Calculated properties

r2SCAN+rVV10 gives Cu2MgSiTe4 [C2] an E_f of -0.3 eV/atom. r²SCAN gives Sc2ZrNbN4 [P2/m] an E_f of -1.9 eV/atom. Measurements on WO2 (P21/c) find a formation enthalpy of -589.9 kJ/mol. r2SCAN+rVV10, corrected for spin-orbit coupling predicts that monoclinic WO2 has an E_f of -2.1 eV/atom. r²SCAN predicts that the Ni-Zr-Sn compound Ni2ZrSn [Fm-3m] has an E_f of -0.5 eV/atom. r²SCAN gives the Cr-Ni-Sn compound CrNi23Sn8 [Amm2] an E_f of -0.1 eV/atom. r²SCAN predicts that the Zr-Ag compound Zr4Ag [C2/m] has an E_f of 0.0 eV/atom. As measured, Na3Sb (P63/mmc) has a formation enthalpy of -219.5 kJ/mol (298 K). PBE0 predicts that Na3As-type Na3Sb has an E_f of -0.5 eV/atom. GGA-PBEsol predicts that the scandium silver antimonide ScAg2Sb [P4/mmm] has an E_f of -0.4 eV/atom. LAK gives the silver nickel phosphide AgNiP [F-43m] an E_f of 0.2 eV/atom. r²SCAN predicts that the lanthanum chromium nickel arsenide La2CrNi3As4 [P-4m2] has an E_f of -0.9 eV/atom. Measurements on Ag2PbGeS4 (phase not stated) find a formation enthalpy of -303.6 kJ/mol (298 K, saturated solid solution based on the compound, extrapolated from 240-290 C, EMF). r²SCAN predicts that Ag2PbGeS4 [Ama2] has an E_f of -0.4 eV/atom. r²SCAN predicts that Nb3IrNi2 [P4/mmm] has an E_f of -0.3 eV/atom. RPA@r2SCAN gives ScRhPtAu [Pmmm] an E_f of -0.8 eV/atom. r²SCAN predicts that the Sr-Sn compound SrSn [Cmcm] has an E_f of -0.8 eV/atom. r²SCAN predicts that the Hf-Zr compound HfZr4 [Imma] has an E_f of 0.0 eV/atom. LDA gives Cr4Mo [R-3m] (remark: doubtful: it includes the strain energy of another functional's geometry) an E_f of 0.1 eV/atom. GGA-PBEsol gives Rb2Li2HfSe4 [C222] an E_f of -1.3 eV/atom. PET-OMat-S (machine-learned potential) predicts that Zr4S2Se5Te [P3m1] (remark: doubtful: it includes the strain energy of another functional's geometry) has an E_f of -1.3 eV/atom. optPBE-vdW gives the Zn-Cu-Ir-Sn compound ZnCuIr4Sn4 [C2/m] an E_f of -0.1 eV/atom. SOGGA11 gives the zirconium iron silicide Zr2FeSi3 [P6_3/mmc] an E_f of -0.6 eV/atom. r²SCAN predicts that the Sc-Co-Cu-Sn compound Sc2CoCuSn2 [P3m1] has an E_f of -0.5 eV/atom. r²SCAN gives the hafnium copper oxide Hf3CuO [Cmcm] an E_f of -1.2 eV/atom. r2SCAN+rVV10 predicts that Cu2CdSiTe4 [Pmn2_1] has an E_f of -0.2 eV/atom. SevenNet-0 (machine-learned potential) gives PdNi4AlP [P4/mmm] an E_f of -0.6 eV/atom.